{"formula": "tetragonal Co₄Ge₇Zr₄", "sg": "#139", "xc": "r²SCAN", "volume dependence of the magnetic moment, ∂ln m/∂ln V": 5.55, "bulk modulus under hydrostatic loading [GPa]": 157}
{"formula": "tetragonal Sc₂TeO₆ (scandium tellurate)", "sg": "#136", "case": "point defect Sb_{Te}", "xc": "DD-RSH-CAM", "remark": "further charges may be stable", "charge-state transition level (0/-1) referenced to the VBM [eV]": 1.55, "charge-state transition level (0/-1) under the CBM [eV]": 4.41}
{"formula": "trigonal Co₄TaW(101̄0) surface", "sg": "#164", "case": "8.1 Å thick film", "xc": "SevenNet-l3i5 (machine-learned potential)", "surface energy σ [J/m2]": 2.39}
{"formula": "monoclinic Ag₂₄BeCa₇F₄₈", "sg": "#8", "xc": "HSE06", "computed direct band gap [eV]": 0.33}
{"formula": "NaTl2NpBr6", "sg": "P21/c", "xc": "r²SCAN+U", "energy above the convex hull [meV/atom]": 24, "crystal density [g cm⁻³]": 5.52}
{"formula": "VCu3", "sg": "Pm-3m", "xc": "PBEsol", "electronic DOS in a window of about ±0.2 eV centered on the Fermi energy [states/eV per atom]": 0.689, "⟨vF⟩ [10⁵ m/s]": 3.330, "spin polarization ratio near the Fermi energy [%]": -14.79, "C11 [GPa]": 188.8, "C12 [GPa]": 137.2, "C44 [GPa]": 81.08}
{"formula": "triclinic KEuMo₂O₈ (potassium europium double molybdate)", "sg": "#2", "xc": "r²SCAN", "elastic shear modulus [GPa]": 27.9, "Young's modulus [GPa]": 71.1, "transverse contraction ratio": 0.27, "crystal density [g cm⁻³]": 4.88, "bulk modulus under hydrostatic loading [GPa]": 51.1, "Ranganathan–Ostoja-Starzewski anisotropy index": 0.38}
{"formula": "(Cu₀.₉₅P₀.₀₅)₂O", "sg": "#224", "case": "substitutionally disordered alloy", "xc": "r²SCAN", "remark": "The cell didn't keep the structure that is given, since its atoms moved up to 1.1 Å from their sites, so its values are those of a distorted form", "average Cu–O bond length [angstrom]": 1.85, "average P–O bond length [angstrom]": 2.09}
{"formula": "monoclinic AlFO₄S", "sg": "#15", "xc": "HSE06", "high-frequency dielectric constant": 2.37, "index of refraction (n)": 1.54, "birefringence Δn": 0.041, "electronic zero-frequency reflectivity R(0)": 0.045, "αe [Å³ per formula unit]": 5.72}
{"formula": "La8Sb4Te3", "sg": "C2/m", "xc": "r²SCAN+rVV10", "n(Sb 5p) per atom summed over filled states": 3.7, "centroid of the occupied Sb 5p PDOS (EF = 0) [eV]": -2.38, "n(Te 5s) per atom summed over filled states": 1.6, "centroid of the occupied Te 5s PDOS (EF = 0) [eV]": -12.04, "n(Te 5p) per atom summed over filled states": 4.4, "centroid of the occupied Te 5p PDOS (EF = 0) [eV]": -3.83}
{"formula": "tetragonal GeScSe", "sg": "#129", "xc": "r²SCAN", "Vzz at the Sc nucleus [×10²¹ V/m²]": 0.88, "ηQ(Sc)": 0.00, "magnitude of CQ(Sc) [MHz]": 4.67, "highest zero-field quadrupole resonance frequency of the Sc nuclei [MHz]": 1.00, "Vzz at the Ge nucleus [×10²¹ V/m²]": -11.7, "ηQ(Ge)": 0.00}
{"formula": "tetragonal Ag₅AlF₈", "sg": "#82", "xc": "r²SCAN", "density of states effective mass for electrons [m0]": 0.55, "NC (300 K) [cm^-3]": 1e+19, "gap to the next-higher conduction band [eV]": 3.33, "valence-band hole effective mass [m0]": 14, "hole DOS mass mdh [m0]": 11, "VB effective density of states at 300 K [cm^-3]": 9.7e+20}
{"formula": "hexagonal CrNb₄S₈", "sg": "#194", "case": "manganese dissolved at low concentration", "xc": "r²SCAN", "remark": "it replaces Cr; with a chemical potential of -2.48 eV for the replaced atom", "solution energy E_sol (elemental solute reference) [eV]": -2.30}
{"formula": "Fm-3m CaO(100) on Fm-3m Li2Se(110)", "xc": "r²SCAN+rVV10 with HSE06 band edges", "valence band offset of CaO with respect to Li₂Se [eV]": -0.513, "conduction band offset of CaO with respect to Li₂Se [eV]": 1.12}
{"formula": "monoclinic Cu₂Hf₃Se₈Tl₂", "sg": "#12", "xc": "HSE06", "computed VBM–CBM gap [eV]": 1.32}
{"formula": "monoclinic SbTe₅(102̄) surface", "sg": "#10", "xc": "r²SCAN+rVV10", "surface energy σ [J/m2]": 0.32}
{"formula": "rhombohedral Co₂Mn₃Ti₅", "sg": "#166", "xc": "r²SCAN", "elastic shear modulus [GPa]": 98, "Young's modulus [GPa]": 253}
{"formula": "ZnMnSiO4", "sg": "Cmcm", "xc": "r²SCAN+U", "me* along c [m0]": 0.32, "electron effective mass along the b axis [m0]": 0.40, "a-axis electron effective mass [m0]": 0.43}
{"formula": "V4CrS4", "sg": "I4/m", "xc": "optPBE-vdW", "cell volume per atom [Å^3/atom]": 14.1}
{"formula": "orthorhombic Pb₅Zr₃Ti₂O₁₅ (PZT 60/40)", "sg": "#35", "xc": "HSE06", "high-frequency dielectric constant": 5.38, "index of refraction (n)": 2.32, "birefringence Δn": 0.051, "electronic zero-frequency reflectivity R(0)": 0.158, "αe [Å³ per formula unit]": 49.4, "experiment": "PbZr0.6Ti0.4O3 (alloy, R3m): refractive index 2.45 (film, at 800 nm, ellipsometry)"}
{"formula": "tetragonal BaFScSe₂", "sg": "#123", "case": "CB electrons", "xc": "HSE06 + SOC", "max. power factor/τ (T = 300 K) [×10¹⁰ W/(m K² s)]": 4.3, "max. power factor/τ (T = 600 K) [×10¹⁰ W/(m K² s)]": 12, "max. power factor/τ (T = 900 K) [×10¹⁰ W/(m K² s)]": 22}
{"formula": "Fe5Si", "sg": "P-62m", "case": "-0.5% biaxial strain in the (0001) plane", "xc": "BLYP", "remark": "doubtful", "energy difference ΔE with respect to the unstrained lattice [meV/atom]": 0.430, "avg. in-plane stress (+ = tension) [GPa]": -1.512}
{"formula": "monoclinic O₁₂P₄RbTm", "sg": "#14", "case": "point defect N_{O}, 4e site at (0.27, 0.05, 0.6), most favorable growth conditions for the defect", "xc": "r²SCAN with HSE06 band edges", "remark": "further charges may be stable", "charge-state 0 formation energy (EF at the VB maximum) [eV]": 2.24, "charge-state -1 formation energy (EF at the VB maximum) [eV]": 4.86}
{"formula": "tetragonal CoPt₄", "sg": "#139", "case": "AFM, alternating (101) planes", "xc": "PBEsol", "net magnetization [μB/atom]": 0.00}